## ZrCuLa$_{3}$S$_{7}$ [#173], +1.2% biaxial strain in the (10-10) plane
PBEsol results
atomic volume: 23 Å³ per atom

## OsMgF$_{6}$ [#148]
r2SCAN results
atomic volume: 13 Å³ per atom

## L12 Pd$_{3}$Fe [#221], at 5 GPa
HSE06 results
atomic volume: 14 Å³ per atom

## 2H-NiCsF$_{3}$, no spin
PBEsol results
atomic volume: 17 Å³ per atom
experiment: NiCsF3 (P63/mmc): volume = 17.60 Å³/atom (diffraction)

## ScTiNiSi2 [C2/m]
r2SCAN results
atomic volume: 15 Å³ per atom

## VWRhPd [Pmmm]
HSE12 results
atomic volume: 14 Å³ per atom

## Cr$_{2}$PrRbO$_{8}$ [#164]
r2SCAN results
atomic volume: 20 Å³ per atom

## CoHf$_{4}$P [#97]
HSE06 results
atomic volume: 18 Å³ per atom